DFT results

1. TiNi14Ga (space group P4/mmm, No. 123): r²SCAN+SOC MAE/V 0.30 MJ/m³, magnetic anisotropy energy (MAE) 0.027 meV per magnetic atom, μ₀H_K 1.5 T, dimensionless magnetic hardness (κ) 1.24, upper bound on (BH)_max 48 kJ/m³, spin magnetisation 0.49 T
2. NiZrSnO6 (space group P-1, No. 2): r²SCAN+U+rVV10 mean atomic volume 11.8 Å^3/atom
3. La2Ir4SnSi3 (space group P-4m2, No. 115): DFT-r2SCAN bulk modulus 169 GPa
4. La2MgNiO6 (space group R-3, No. 148): r²SCAN+U+rVV10 mean atomic volume 11.3 Å^3/atom
5. Gd2W2O7 (space group I41/a): r²SCAN+U principal EFG component V_zz at the Gd site -20.9 ×10²¹ V/m², EFG asymmetry (Gd) 0.70, size of the Gd NMR quadrupolar coupling C_Q 640 MHz, maximum gadolinium nuclear quadrupole resonance (NQR) frequency 345 MHz, principal EFG component V_zz at the W site 23.9 ×10²¹ V/m², EFG asymmetry (W) 0.61
6. Magnéli phase V6O11: r²SCAN+U V 3d PDOS per atom integrated over occupied states 3.0, mean energy of the filled vanadium 3d states measured from the valence band edge -3.53 eV, O 2p PDOS per atom integrated over occupied states 4.9, mean energy of the filled oxygen 2p states measured from the valence band edge -4.61 eV
7. Zn5SeS4 (space group P3m1, No. 156): DFT-r2SCAN in-plane (ab) electron effective mass 0.20 m0, m_e* along c 0.18 m0
8. TaFePd14 (space group P4/mmm): r²SCAN+SOC orbital moment μ_L of Ta for spins parallel to the c axis -0.007 μ_B, orbital moment per Ta atom (M ∥ a) -0.010 μ_B
9. VGaO3 (space group C2/c, No. 15), random alloy: r²SCAN+U average V–O nearest-neighbor distance 2.03 Å, average Ga–O nearest-neighbor distance 2.01 Å
10. Li3Fe2(AsO4)3 (space group P21/c, No. 14): r²SCAN+U Bader volume averaged over Li sites 3.2 Å³, Bader volume averaged over Fe sites 7.7 Å³, Bader volume averaged over As sites 7.7 Å³, Bader volume averaged over O sites 15.6 Å³
11. Mg4FeRh5 (space group P4/mmm, No. 123): DFT-r2SCAN calculated bandgap energy 0.00 eV
12. CaCrO4 (space group Cmcm, No. 63): DFT-r2SCAN size of the Cr NMR quadrupolar coupling C_Q 1.18 MHz, maximum chromium nuclear quadrupole resonance (NQR) frequency 0.598 MHz [measured: CaCrO4 (I41/amd): quadrupole coupling = 4.55 MHz (for Cr, for ⁵³Cr, at 295 K, by nuclear magnetic resonance)]